First-principles data

Q: What does DFT-HSE06 give for LaAuO2(SeO4) in P-1?
A: The calculated band gap Eg is 3.46 eV.

Q: What does Boltzmann equation in PET-MAD, on a structure that the potential relaxed and DFT didn't give for Sn2O3 in Cmcm (temperature: 300)?
A: The ratio of coherences' conductivity κC to total lattice thermal conductivity at 300 K (Boltzmann equation, machine-learned force field) is 3 %, the fractional four-phonon scattering rate Γ4/Γ_tot of heat-carrying phonons at 300 K from the Boltzmann transport equation (BTE) using an ML interatomic potential is 8 % and the phonon mean free path at 50% cumulative lattice thermal conductivity at 300 K (BTE, machine-learning potential) is 49.9 nm.

Task: estimate the PET-OMAD-S (machine-learned potential) result for rock-salt BaO in Fm-3m (at 3 GPa).
Answer: longitudinal sound speed in the polycrystalline material 4.639 km s⁻¹, vt (polycrystal) 2.519 km s⁻¹ and Debye characteristic temperature from elastic data 307.7 K
When BaO (rock salt, Fm-3m) at ambient pressure is measured, the longitudinal speed of sound is 4.528 km/s (296 K, adiabatic, Hill average of single-crystal constants, ultrasonic pulse), the transverse speed of sound is 2.43 km/s (298 K, adiabatic, Hill average of single-crystal constants, ultrasonic pulse) and the Debye temperature is 297 K (296 K, from elastic constants, Hill average of single-crystal constants).

Q: What does DFT (LDA) give for Cu2 Pt1 Rh1 in I4/mmm (same cell size and shape as Ru2RhPt)?
A: The electronic DOS in a window of about ±0.2 eV centered on the Fermi energy is 1.480 states/eV per atom and the average Fermi velocity is 2.667 10⁵ m/s.

Q: What does DFT-PBEsol give for ordered PdGe0.5Si0.5 in P4/mmm?
A: The formation energy from the elements is -0.36 eV/atom.

Q: What does DFT-PBEsol give for Na1 Sb1 Zn1 in P4/nmm (under 1 GPa pressure)?
A: The electronic DOS in a window of about ±0.2 eV centered on the Fermi energy is 0.098 states/eV per atom, the Drude ħω_p (rms average over x, y and z) is 1.731 eV, the ωp (basal plane) is 2.083 eV, the ωp ∥ c is 0.562 eV, the ρ × λ (directional average) is 87.62 10⁻¹⁶ Ω m² and the basal-plane ρλ is 63.69 10⁻¹⁶ Ω m².

Q: What does DFT-PBEsol give for chalcopyrite ZnSiAs2 in I-42d (-2% biaxial strain in the (001) plane)?
A: The minimum optical phonon frequency ω_min at the Γ point (imaginary modes negative) is 68.55 1/cm.

Q: What does DFT-PBEsol give for Na in C2/m?
A: The electronic DOS in a window of about ±0.2 eV centered on the Fermi energy is 0.472 states/eV per atom, the average Fermi velocity is 10.02 10⁵ m/s, the Drude ħω_p (rms average over x, y and z) is 6.026 eV, the ρ × λ (directional average) is 13.98 10⁻¹⁶ Ω m² and the energy relative to the body-centred cubic (bcc) structure is -2.57 meV atom⁻¹.
When Na (Im-3m) is measured, the plasma energy is 5.91 eV (from optical plasma edge, core polarisation neglected).

Q: What does SevenNet-0 (machine-learned potential) give for Ge1 Mg1 N2 in R-3m?
A: The minimum optical phonon frequency ω_min at the Γ point (imaginary modes negative) is 160.0 1/cm.

Q: What does PBE+D3(BJ) give for a 2D form of S3 Sb2 in R-3m (layer count 1)?
A: The energy of cleavage is 0.35 J/m^2.

Q: What does r²SCAN, averaged at 300 K give for Cd1 Ge1 P2 in Pna21?
A: The average hole effective mass is 0.41 m0.

Q: What does DFT-r2SCAN give for LiAlF4 in C2/c (remark: without LO-TO splitting)?
A: The ω_max(Γ) is 694 1/cm.

Q: What does DFT-r2SCAN give for beta-FeSe in P4/nmm (without spin polarization)?
A: The density is 5.87 g/cm3, the crystal binding energy relative to isolated atoms is 3.63 eV/atom and the density of states at the Fermi energy is 0.64 per eV per atom.
As measured, FeSe (P4/nmm) has a density of 6.78 g/cm³ and a cohesive energy of 707 kJ/mol (heats of formation).

Task: estimate the rSCAN result for B2 N1 P1 in R3m.
Answer: hole effective mass (harmonic mean over directions) 0.283 m0

Q: What does DFT-r2SCAN give for Cs1 Ru2 Sb2 in I4/mmm?
A: The formation energy from the elements is -0.23 eV/atom.

Task: estimate the DFT-PBE result for spinel MnCr2S4 (remark: not the ground state).
Answer: hole effective mass (harmonic mean over directions) 2.370 m0 and largest single-site spin moment (m_max) 3.985 μ_B
Measurements on it find an ordered moment of 4.7 μB (for Mn, at 4.2 K, by neutron diffraction).

Task: estimate the DFT-PBEsol result for Ga1 H1 Si1 Sr1 in P3m1 ((0001) plane strained biaxially by +3.6%, remaining dimensions unchanged) (remark: doubtful).
Answer: mean nearest-neighbor separation 2.139 Å, shortest H–neighbor distance in the first coordination shell 1.753 Å and longest center-to-vertex distance in the H coordination polyhedron 1.753 Å

Task: estimate the PET-OMAD-S (machine-learned potential) result for CaAl2Si2-type BaCd2As2 in P-3m1.
Answer: B0 47 GPa

Q: What does DFT-PBEsol give for Cu1 O2 Sc1 in R-3m (same cell size and shape as CuInO2) (remark: doubtful)?
A: The hole effective mass (harmonic mean over directions) is 1.035 m0.

Task: estimate the vdW-DF-cx, at 0 K, by one route result for Br1 Nb1 O2 in Ama2.
Answer: spontaneous polarization Ps 33.6 μC cm⁻²

Task: estimate the r²SCAN+rVV10 result for Na1 O6 Ru1 W1 in R3.
Answer: density 6.30 g/cm3, ΔE vs. competing phases 52 meV atom⁻¹, crystal binding energy relative to isolated atoms 5.50 eV/atom and density of states at the Fermi energy 0.12 per eV per atom

Task: estimate the r²SCAN+rVV10 result for CaBiI in P4/nmm.
Answer: atomic volume 32.3 Å³ per atom

Task: estimate the PBE, from the optical spectrum result for Cu1 Zr2 in I4/mmm (wavelength: 633, thickness: 10).
Answer: Drude plasma frequency 3.96 eV

Task: estimate the DFT-r2SCAN result for KCoS2 in P21/c.
Answer: formation energy from the elements -0.80 eV/atom